| compound | space group | case | method | remark | result | measured |
|---|---|---|---|---|---|---|
| Mo9TiZr2 | No. 71 | - | SevenNet-l3i5 (machine-learned potential) | - | lowest zone-centre optic mode frequency (negative when imaginary) 86.17 1/cm | - |
| Pb6SSe4Te | No. 8 | - | r2SCAN | doubtful | conduction-band effective mass 0.16 mₑ | - |
| GeSe4Zn2 | No. 121 | - | r2SCAN | - | formation energy relative to the convex hull 10 meV atom⁻¹; cohesive energy per atom 3.03 eV atom⁻¹; ρ 5.02 g/cm³ | - |
| Hf4In3 | No. 191 | - | r2SCAN | - | modulus of rigidity 79.8 GPa; modulus of elasticity in tension 194 GPa; Poisson ratio 0.21; ρ 11.7 g/cm³; modulus of hydrostatic compression 112 GPa; A_U 0.03 | - |
| CoLaSb2 | No. 129 | neutral vacancy on the lanthanum sublattice (V_La), relative to the pure elements, supercell of 32 atoms | PBEsol | - | E_form 4.20 eV | - |
| Cl6MgPbRb2 | No. 225 | - | r²SCAN+rVV10 | - | energy separation ΔE to the next valence band 0.55 eV | - |
| La2PdSr | No. 63 | - | r2SCAN | - | minimum La–Pd interatomic distance 2.97 Å; minimum Sr–Pd interatomic distance 3.32 Å | - |
| As2Hf3Mo3P | No. 189 | - | r2SCAN | - | Hf 5d contribution to N(E_F) in states per eV per Hf atom 0.23; Mo 4d contribution to N(E_F) in states per eV per Mo atom 0.67; As 4s contribution to N(E_F) in states per eV per As atom 0.007; As 4p contribution to N(E_F) in states per eV per As atom 0.071; P 3p contribution to N(E_F) in states per eV per P atom 0.047 | - |
| In7Te10 | No. 155 | - | r²SCAN+rVV10 | without LO-TO splitting | highest Γ-point phonon frequency 198 1/cm | - |
| MnSb2Ti4 | No. 140 | - | r2SCAN | - | magnetization M 0.13 μ_B/atom | - |
| CuH4P2O6 | P21/c | - | r2SCAN | - | density of states effective mass for electrons 17 mₑ; effective density of states in the conduction band at 300 K 1.8e+21 cm⁻³; energy separation to the next conduction band of the same spin 0.00 eV; hole mass 5.6 mₑ; hole density-of-states effective mass 5.2 mₑ; hole effective density of states (Nv) at 300 K 3e+20 cm⁻³ | - |
| NiPdRh6 | No. 12 | - | r2SCAN | - | magnetization M 0.35 μ_B/atom | - |
| Ga2La3Mg | No. 123 | - | r2SCAN | - | size of the Ga NMR quadrupolar coupling C_Q 12.2 MHz; highest ν_NQR(Ga) 6.08 MHz | - |
| chalcopyrite CuInS2 | - | bromine replacing sulfur (Br_S), on 1 of 16 sublattice sites | r2SCAN | - | a 5.565 Å; cell parameter along the c axis 11.27 Å; avg. dopant–NN distance (4 neighbors) 2.819 Å; relative change in volume per atom 2.879 % | - |
| Nb2S9 | No. 2 | fluorine replacing sulfur (F_S), atomic position 2i: 0.4, 0.09, 0.21 | r²SCAN+rVV10 with HSE06 band edges | - | E_ZPL (electron capture, initial charge 0) 1.34 eV; reorganization energy for electron capture by the q = 0 defect 0.20 eV; average phonon energy ⟨ħω⟩ for electron trapping at a defect of charge 0 34 meV; HR factor S, lower limit (e⁻ capture, charge state 0) 5.9; classical electron capture barrier ΔE_b (initial charge 0) 1.61 eV; peak photon energy emitted if electron capture by the 0 charge state is radiative 1.14 eV | - |
| Cu2MgS3SeSi(001) surface | No. 8 | a half layer of Cu termination above 2 S, from the bulk band edges | HSE06 | - | VBM depth below vacuum 5.55 eV | - |
| BCo6Pa2 | No. 225 | - | r2SCAN | - | E_f -0.26 eV atom⁻¹ | - |
| BaN2 | No. 15 | - | r2SCAN | - | ρ 4.968 g/cm³; average nearest-neighbor distance ⟨d_NN⟩ 1.699 Å; a 7.154 Å; b lattice parameter 4.396 Å; cell parameter along the c axis 7.270 Å; conventional-cell β 104.8 ° | a = 7.175, b = 4.396, c = 7.239 Å (powder neutron diffraction, on the paper's own axes) |
| F6IrKRb2 | No. 12 | - | r2SCAN | - | per-atom electron population of the occupied F(2p) states 5.7; F 2p-band center vs. VBM (occupied states) -4.85 eV | - |
| BaLa2Se3 | No. 164 | - | r²SCAN+rVV10 | - | C11 102 GPa; C12 33.1 GPa; C13 49.0 GPa; C33 92.2 GPa; C44 51.2 GPa; C14 23.5 GPa | - |
| GePZr4(112) surface | No. 124 | Zr termination above Zr2GeP | r2SCAN | - | outward displacement of the outermost Zr atoms relative to the slab centre -0.23 Å | - |
| I2O11S2 | No. 14 | chlorine replacing oxygen (Cl_O), 4e (0.08, 0.67, 0.68), μ_i from equilibrium with the host's decomposition phases | r²SCAN+rVV10 with HSE06 band edges | - | defect formation energy at the valence band maximum (q = +1) -0.54 eV; defect formation energy at the valence band maximum (q = 0) 2.44 eV; defect formation energy at the valence band maximum (q = -1) 5.72 eV | - |
| K4AuOBr | Cmcm | - | r²SCAN+rVV10 | - | average Bader charge of K 0.79 e; average Bader charge of Au -0.83 e; average Bader charge of O -1.49 e; average Bader charge of Br -0.85 e | - |
| O4TiW | No. 109 | - | PBEsol | - | elastic stiffness c33 355.0 GPa; elastic stiffness c44 106.7 GPa; ν_VRH 0.320; polycrystalline longitudinal sound velocity 7.164 km s⁻¹; transverse acoustic velocity v_T in polycrystalline form 3.686 km s⁻¹; Debye temperature from elastic constants 556.2 K | - |
| LiO8V3Zn2 | No. 15 | - | r²SCAN+U | - | conduction-band effective mass 3.40 mₑ | - |
| LBO (B3LiO5) | - | 300 K | r2SCAN | - | cutoff frequency for 50% of the phonon heat transport in 100 nm grains 94 1/cm; cutoff frequency for 90% of the phonon heat transport in 100 nm grains 405 1/cm | - |
| Nb2CoRu5B2 | P4/mbm | - | r2SCAN | - | V/N 12.7 A^3/atom | - |
| FeNaS2 | No. 12 | - | r²SCAN+rVV10 | - | average Bader charge of Na 0.88 e; average Bader charge of Fe 1.06 e; average Bader charge of S -0.97 e | - |
| In2SbAs | P-4m2 | (001) surface, ending in Sb over In | r²SCAN+rVV10 | - | electron work function 5.34 eV | - |
| Rb2Te2 | No. 189 | - | r²SCAN and r²SCAN+rVV10 | signs depend on the cell's orientation | electronic contribution to the electro-optic coefficient r11 -0.05 pm/V | - |
| Au4BiIn4Sb3 | No. 215 | using the In4Ni4BiSb3 cell parameters | MACE-MPA-0 (machine-learned potential) | - | lowest zone-centre optic mode frequency (negative when imaginary) 24.08 1/cm | - |
| sapphire (Al2O3) | - | nitrogen–zinc complex (N_O–Zn_Al) | HSE06 | the host may rearrange around N_O–Zn_Al(+3) | (+3/+2) CTL above the VBM 0.90 eV; (+3/+2) CTL below the CBM 7.21 eV | - |